Calculated properties

crystal, symmetry, case, measured, theory, result
VMoW2Te8, No. 156, "biaxial ε_∥ = +1.5%, (0001) plane", -, PBEsol+DMFT, electronic heat capacity coefficient γ 21.70 mJ/(mol K²)
Al2NiTb, No. 63, -, -, PBEsol+DMFT, electronic heat capacity coefficient γ 5.576 mJ/(mol K²)
CuPdBaSb2, No. 129, -, -, PBEsol+DMFT, electronic heat capacity coefficient γ 4.285 mJ/(mol K²)
Ba3P, No. 63, -, -, r2SCAN+rVV10, energy above hull 48 meV/atom; cohesive energy 3.30 eV/atom; states at Fermi level 0.41 per eV per atom; unenhanced Sommerfeld coefficient 3.84 mJ/(mol K²); density 4.33 g/cm³
Ti5Si4, No. 62, -, -, "r2SCAN, harmonic, at constant volume", harmonic heat capacity at 298 K by r2SCAN 190.8 J/(mol K)
NiBa4O5, No. 129, -, -, "a learned potential, harmonic, on a structure that the potential relaxed and DFT didn't", ratio of the lowest phonon gap's upper edge to its lower (1 if there is no gap) by a learned potential 1.01; zero-point energy by a learned potential 38.1 meV per atom; vibrational entropy at 298 K by a learned potential 312 J/(mol K)
Au2Mg, No. 63, -, -, r²SCAN, energy above hull 4 meV/atom; cohesive energy 3.33 eV/atom; states at Fermi level 0.25 per eV per atom; unenhanced Sommerfeld coefficient 1.77 mJ/(mol K²); density 13.32 g/cm³; formation energy with spin-orbit coupling -0.483 eV/atom
PtNb2Zr2, No. 139, -, -, r²SCAN, energy above hull 12 meV/atom; cohesive energy 6.47 eV/atom; states at Fermi level 0.89 per eV per atom; unenhanced Sommerfeld coefficient 10.50 mJ/(mol K²); density 9.84 g/cm³; formation energy with spin-orbit coupling -0.477 eV/atom
Ba3Pt3Zn8, Immm, -, -, r²SCAN, energy above hull 67 meV/atom; cohesive energy 2.97 eV/atom; states at Fermi level 0.51 per eV per atom; unenhanced Sommerfeld coefficient 16.7 mJ/(mol K²); density 7.96 g/cm³; formation energy with spin-orbit coupling -0.455 eV/atom
WCo2Ni, P4/mmm, -, -, PBEsol+DMFT, electronic heat capacity coefficient γ 2.704 mJ/(mol K²)
CaRhZnGe2, I-4m2, -, -, r²SCAN, energy above hull 71 meV/atom; cohesive energy 3.91 eV/atom; states at Fermi level 0.51 per eV per atom; unenhanced Sommerfeld coefficient 6.00 mJ/(mol K²); density 6.47 g/cm³
tetragonal WBaO4, -, I41/a before relaxation, "linear thermal expansion coefficient 23 10⁻⁶/K (single crystal, along c, 298.15 to 573.15 K), heat capacity 133.8 J/(mol K) (298 K), standard entropy 154.1 J/(mol K) (298 K)", PBEsol, lowest optical phonon at the zone centre (negative if imaginary) 57.80 cm⁻¹; mean linear thermal expansion coefficient at 300 K 12.03 10⁻⁶/K; mean Grüneisen parameter at 300 K 1.146; heat capacity at constant pressure at 300 K 118.20 J/(mol K); entropy at 298.15 K 156.06 J/(mol K)